First-principles data

compound  space group  case  method  result  experiment
Mg₂Zn₂Ta₂O₉  P3̄c1  gap: G0W0  the Bethe-Salpeter equation (on r²SCAN's bands)  BSE binding energy of the lowest singlet exciton 0.443 eV; first bright exciton energy above S_1 0.000 meV; offset above S_1 of the lowest singlet exciton that is not optically dark 0.000 meV; total oscillator strength density of the lowest-lying bright exciton 0.66 per nm³; oscillator strength f of the lowest-energy bright exciton, maximized over light polarization 1.0 per nm³; singlet–triplet energy gap ΔE_ST 61.5 meV  -
wurtzite GaN  P63mc  -1.6% biaxial strain in the (11-20) plane  DFT-PBEsol  bulk modulus K 208 GPa  unstrained GaN (wurtzite, P63mc): bulk modulus 195 GPa
KRh₃Bi₂  P6/mmm  -  DFT (r2SCAN)  density 9.62 g/cm³; energy above the convex hull of competing phases 194 meV atom⁻¹; cohesive energy of the solid 3.68 eV per atom; electronic density of states at the Fermi level N(E_F) 0.28 per eV per atom  -
1T-TaS₂  P3̄m1  -  DFT (r2SCAN)  E_f -1.2 eV per atom  TaS2 (P63/mmc): formation enthalpy -354 kJ/mol (powder, Kubaschewski's thermochemical tables)
Ho₂RuGa  P4/mmm  -  DFT (r2SCAN)  density 10.02 g/cm³; energy above the convex hull of competing phases 18 meV atom⁻¹; electronic density of states at the Fermi level N(E_F) 0.40 per eV per atom  -
Li₂C₂O₄  P1  -  DFT (r2SCAN)  total magnetic moment per atom 0.0 μB/atom  -
WTiN  R3m  -  DFT-PBEsol  wavenumber of the lowest-lying optical phonon at the Brillouin zone centre (negative if imaginary) 178.3 cm⁻¹  -
AgRe₂O₆  P4/mmm  -  DFT (r2SCAN)  density 8.67 g/cm³; cohesive energy of the solid 5.34 eV per atom; electronic density of states at the Fermi level N(E_F) 0.218 per eV per atom  -
Yb₂Sn  P6₃/mmc  -  DFT (r2SCAN)  bulk modulus K 45 GPa  -
Cd₅Ti₇SnO₂₀  P1  -  DFT (r2SCAN)  density 5.91 g/cm³; energy above the convex hull of competing phases 88 meV atom⁻¹; cohesive energy of the solid 5.51 eV per atom  -
ordered Ge₀.₅Si₀.₅C  P6̄m2  shear strain of +2.25% between the [112̄0] and [0001] directions  r²SCAN+rVV10  energy difference ΔE with respect to the unstrained lattice 0.187 meV atom⁻¹; shear stress component 0.171 GPa  -
SrSb₂Te  P4/mmm  wavelength: 532, thickness: 10  PBEsol, for the best-conducting or the mean polarisation  lowest plasmon energy for the most conductive or the average polarisation 14.21 eV  -
ordered In₀.₂₅Ga₀.₅Al₀.₂₅As  I4̄2m  -  PET-OMat-S (machine-learned potential)  Tr(κ_L)/3 at 300 K 16.50 W/(m·K); κ_L perpendicular to c at 300 K 17.12 W/(m·K); lattice thermal conductivity parallel to c (300 K) 15.25 W/(m·K); average lattice thermal conductivity of the isotopically pure crystal at 300 K 16.62 W/(m·K)  -
Na₂TiSe₂S  Imm2  -  r²SCAN+rVV10  density 3.53 g/cm³; cohesive energy of the solid 4.00 eV per atom  -
CuMnO₃  Im3̄  -  DFT (r2SCAN)  total magnetic moment per atom 0.0 μB/atom  -
LiOH·H₂O  C2/m  -  rev-vdW-DF2  V/N 8 Å3/atom  volume 7.59 Å³/atom (diffraction)
Rb₂Pt₇  P3̄m1  -  DFT (r2SCAN)  V/N 20 Å3/atom  -
hcp Al  P63/mmc  -  DFT (r2SCAN)  density 2.78 g/cm³; energy above the convex hull of competing phases 37 meV atom⁻¹; electronic density of states at the Fermi level N(E_F) 0.39 per eV per atom  Al (phase not stated): density 2.7 g/cm³ (293 K, cubic)
MnPd₂O₆  P2/m  -  r²SCAN+U  E_f -0.9 eV per atom  -
LaRuH₃  Pm3̄m  -  DFT (r2SCAN)  V/N 11 Å3/atom  -
BaPb₃Se₄  Pm3̄m  -  DFT-PBEsol  density 7.388 g/cm³; mean nearest-neighbor separation 3.114 Å; a-axis length 6.228 Å; mean nearest-neighbour (NN) distance of barium for a coordination number of 6 3.114 Å; mean nearest-neighbour (NN) distance of lead for a coordination number of 6 3.114 Å  -
KSrNb₂O₆  Fm3̄m  -  r²SCAN, from the optical spectrum  intraband plasma energy ħω_p 3.89 eV  -
Cu₂ZnSc₂S₅  R3m  -  DFT (r2SCAN)  total magnetic moment per atom 0.0 μB/atom  -
In2BP2As  I-4m2  -  DFT (LDA)  Debye temperature (elastic) 317.3 K  -